Calculated properties

compound  space group  method  bulk elastic modulus [GPa]  lab value
CuPdTe  Pnma, #62  r²SCAN  85  -
NbNi4V3  I4/mmm, #139  SevenNet-0 (machine-learned potential)  194  -
C3HfNbTa  P4mm, #99  PET-OMat-S (machine-learned potential)  274  -
palmierite-type strontium phosphate  -  r²SCAN  96  bulk modulus 89.5 GPa (powder, room-temperature synchrotron XRD in multianvil press to 20 GPa)
Co3GaGe2  P6/mmm  r²SCAN  145  -
Ag4CuPd  C2/m, #12  GGA-PBEsol  137  -
silver indium sulfide (AgInS2)  P3m1, #156  PET-OMAD-S (machine-learned potential)  71  AgInS2 (chalcopyrite, I-42d): bulk modulus 54.1 GPa
CN3Ti4  P2/m, #10  MACE-MPA-0 (machine-learned potential)  271  -
Al15Mg2Sr2  R-3m, #166  r²SCAN  65  -
AuCuMnZn  F-43m, #216  r²SCAN  126  -
ThSiPO2N3  P21/c  r²SCAN  174  -
BeHgMg2S6Zn2  C2, #5  GGA-PBEsol  70  -
CsNi(CN)2Br  I4/mmm  r²SCAN  34  -
MgCu4Ge  F-43m  r²SCAN  117  -
C7H13NO2  P-1, #2  r²SCAN+rVV10  14  -
In4P3Sb  P-43m, #215  PET-OMat-S+D3(BJ) (machine-learned potential)  56  -